DFT results

Task: estimate the GLLB-SC result for tetragonal GeSSe [#81].
Answer: theoretical Eg,dir − Eg (GLLB-SC) 0.00 eV

Q: What does r2SCAN meta-GGA give for La3Pt7Cu2 [R-3m]?
A: The bandwidth of hyperbolic dispersion is 0.00 eV and the average interband ε₂ between 800 and 2500 nm is 44.

Task: estimate the r²SCAN+rVV10 result for SrP15 [P-1].
Answer: cell volume per atom 21 Å3/atom

Q: What does r2SCAN meta-GGA give for orthorhombic Al4Pt2Sc [#62]?
A: The worst-axis resistivity scaling figure of merit ρ0 × λ is 47.6 ×10⁻¹⁶ Ω m².

Q: What does dielectric-dependent PBE0 give for amorphous Mg0.7Hf0.3O0.95N0.24 on 4H-SiC (remark: a learned potential made the glass)?
A: The theoretical band gap of the dielectric is 4.645 eV.

Task: estimate the r2SCAN meta-GGA result for monoclinic gold monosulfide [#15].
Answer: theoretical electronic band gap Eg with SOC included 0.00 eV

Task: estimate the r2SCAN meta-GGA result for tetragonal Co3Sc4Zn [#123].
Answer: K0 86 GPa

Task: estimate the r²SCAN+U result for Bi3CuO6 [P21].
Answer: largest on-site spin moment (sphere-integrated) 0.58 Bohr magnetons and energy of the most stable non-altermagnetic spin configuration with respect to the most stable altermagnetic one -0.1 meV per magnetic atom

Q: What does r2SCAN meta-GGA give for orthorhombic HfIn4Sc3 [#51]?
A: The first-neighbor distance r(Sc–In) is 3.10 Å and the first-neighbor distance r(Hf–In) is 3.13 Å.

Task: estimate the HSE06 hybrid DFT result for monoclinic Al2GaN4Sc [#8] (-2% uniaxial strain along [001]).
Answer: theoretical Eg^dir 4.697 eV

Q: What does r²SCAN with HSE06 band edges give for substitutional Mg on the Al site in cubic ordered Ga0.875Al0.125As [#216] (in the growth that favours it most)?
A: The formation energy ΔEf with the Fermi level at the center of the bandgap is 0.40 eV.

Task: estimate the r2SCAN meta-GGA result for orthorhombic Ag3In8La3 [#71].
Answer: La 5d PDOS per atom integrated over occupied states 2.2, occupied La 5d band center relative to the Fermi level -2.29 eV, La 4f PDOS per atom integrated over occupied states 0.1, occupied La 4f band center relative to the Fermi level -1.54 eV, Ag 4d PDOS per atom integrated over occupied states 9.8 and occupied Ag 4d band center relative to the Fermi level -5.16 eV

Q: What does SevenNet-l3i5 (machine-learned potential) give for tetragonal AuLa2Ni4Si3 [#115]?
A: The lowest zone-centre optic mode frequency (negative when imaginary) is 11.99 1/cm.

Task: estimate the r²SCAN+rVV10 result for monoclinic C11H17CoNO7S2 [#15].
Answer: mean atoms-in-molecules (AIM) basin volume for N 11.4 Å^3, mean atoms-in-molecules (AIM) basin volume for H 5.6 Å^3, mean atoms-in-molecules (AIM) basin volume for Co 9.2 Å^3, mean atoms-in-molecules (AIM) basin volume for C 9.9 Å^3, mean atoms-in-molecules (AIM) basin volume for O 16.4 Å^3 and mean atoms-in-molecules (AIM) basin volume for S 14.2 Å^3

Experimentally, OsAs2 (Pnnm) has a = 5.406, b = 6.175, c = 2.994 Å (298 K, diffraction, on the paper's own axes).
Q: What does optB88-vdW give for omeiite (OsAs2) [Pnnm]?
A: The cell parameter a is 5.475 Å, the b is 6.261 Å and the c lattice constant is 3.065 Å.

Q: What does r²SCAN+rVV10 give for C4H6CuN8 [P21/c]?
A: The Js is 0.057 T.

Task: estimate the r2SCAN meta-GGA result for tetragonal ordered MgSe0.2S0.8 [#139] (at 600 K).
Answer: κL ∥ a (within one 100 nm grain) 3.0 W/(m K), grain-interior phonon thermal conductivity parallel to b at 100 nm grain size 3.0 W/(m K) and grain-interior phonon thermal conductivity parallel to c at 100 nm grain size 1.7 W/(m K)

Q: What does r2SCAN meta-GGA give for a substitutionally disordered alloy of Hf1.25Ti3.75Si4 [#92]?
A: The alloy formation energy relative to the end members is 17.8 meV atom⁻¹, the regular solution parameter Ω is 0.171 eV per shared site, the mass per unit volume is 6.02 g/cc and the unit-cell volume increase over the Vegard value is 0.5 %.

Q: What does r²SCAN+rVV10 give for V2Te3 [C2/m]?
A: The cell volume per atom is 24 Å3/atom.

Experimentally, K2Ce(PO4)2 (P21/c) has a band gap of 2.46 eV (optical absorption).
Q: What does HISS give for K2Ce(PO4)2 [I41/amd] (on the r2SCAN structure)?
A: The theoretical band gap Eg is 3.8 eV.

Q: What does r2SCAN meta-GGA give for monoclinic CClIN2Sr2 [#8]?
A: The density of states effective mass for electrons is 0.47 m0, the electron effective density of states (Nc) at 300 K is 8.2e+18 cm⁻³, the energy offset of the second conduction band from the first is 0.45 eV, the effective mass (holes) is 2.9 m0, the hole DOS effective mass is 3.5 m0 and the NV (300 K) is 1.6e+20 cm⁻³.

Task: estimate the a hydrogen-like model (on r²SCAN's band mass) result for substitutional Sb on the Sn site in triclinic In4O12Sn3 [#2] (remark: a hydrogen-like estimate).
Answer: EC − ED 0.01 eV and ionisation energy of the defect's deepest level with respect to the closer band edge 0.01 eV

Q: What does r2SCAN meta-GGA give for tetragonal AsPt5Zn [#123]?
A: The Vzz(Zn) is -0.13 ×10²¹ V/m², the Zn-site field-gradient asymmetry parameter is 0.00, the Zn NQCC (absolute value) is 0.393 MHz, the highest nuclear quadrupole resonance frequency of zinc is 0.118 MHz, the Vzz(As) is 3.01 ×10²¹ V/m² and the As-site field-gradient asymmetry parameter is 0.00.

Task: estimate the GGA-PBEsol result for triclinic Br3Cl3GeRbSc [#1].
Answer: cell volume per atom 33 Å3/atom